| compound | volume of the unit cell [Å³], measured |
|---|---|
| LiTiS2 (hexagonal layered, P-3m1, Z = 1, powder) | 64.12 |
| HfGa2 (I41/amd, 24 atoms per cell, diffraction) | 416.6 |
| KMo5O13 (Cmcm, 76 atoms per cell, 293 K, diffraction) | 996 |
| CaV4Pd3O12 (Im-3, 40 atoms per cell, 300 K, diffraction) | 405.7 |